First-principles data

| crystal | space group | case | method | result | lab value |
|---|---|---|---|---|---|
| CeAlSi2 | P-3m1 | - | DFT (r2SCAN) | energy above the convex hull 0.0 meV/atom; cohesive energy 4.75 eV atom⁻¹; N(EF) 0.38 per eV per atom; bare electronic specific heat coefficient γ 3.60 mJ/(mol K²); ρ 4.45 g cm⁻³ | - |
| Hf3CuAl3Ge2 | P-62m | - | DFT (r2SCAN) | energy above the convex hull 28 meV/atom; cohesive energy 5.13 eV atom⁻¹; N(EF) 0.14 per eV per atom; bare electronic specific heat coefficient γ 2.88 mJ/(mol K²); ρ 9.18 g cm⁻³; E_form (SOC) -0.520 eV atom⁻¹ | - |
| ZnWN₂ | P6₃mc, no. 186 | - | DFT (r2SCAN) | energy above the convex hull 12 meV/atom; cohesive energy 5.19 eV atom⁻¹; N(EF) 0.014 per eV per atom; bare electronic specific heat coefficient γ 0.12 mJ/(mol K²); ρ 10.91 g cm⁻³; E_form (SOC) -0.419 eV atom⁻¹ | - |
| Zr₂S | P3̄m1, no. 164 | - | DFT (r2SCAN) | standard entropy at 298.15 K 87.03 J/(mol K) | - |
| MgSO₄ (magnesium sulfate) | Cmcm, no. 63 | pressurized to 2.5 GPa | PET-OMAD-S (machine-learned potential) | lowest ω_opt(Γ) (< 0 if imaginary) 150.4 1/cm; average linear thermal expansion coefficient at 300 K 11.18 ppm/K; macroscopic Grüneisen parameter at 300 K 1.037; heat capacity Cp at 300 K 96.30 J/(mol K); standard entropy at 298.15 K 86.70 J/(mol K) | MgSO4 (Cmcm) at ambient pressure: linear thermal expansion coefficient = 12.5 10⁻⁶/K (300 K, neutron powder diffraction); MgSO4 (orthorhombic) at ambient pressure: standard entropy = 91.6 J/(mol K) (298 K); MgSO4 (phase not stated) at ambient pressure: heat capacity = 96.5 J/(mol K) (298 K) |
| Mg₄IrAu₂ | R3̄m, no. 166 | - | DFT (r2SCAN) | energy above the convex hull 16 meV/atom; cohesive energy 3.47 eV atom⁻¹; N(EF) 0.38 per eV per atom; bare electronic specific heat coefficient γ 6.30 mJ/(mol K²); ρ 8.90 g cm⁻³; E_form (SOC) -0.503 eV atom⁻¹ | - |
| AcGaIO₆ | P312, no. 149 | - | DFT (r2SCAN) | energy above the convex hull 78 meV/atom; cohesive energy 4.49 eV atom⁻¹; N(EF) 0.07 per eV per atom; bare electronic specific heat coefficient γ 1.62 mJ/(mol K²); ρ 6.63 g cm⁻³; E_form (SOC) -1.738 eV atom⁻¹ | - |
| V₇Fe₆ | R3̄m, no. 166 | - | PBEsol+DMFT | γ 80.22 mJ/(mol K²) | - |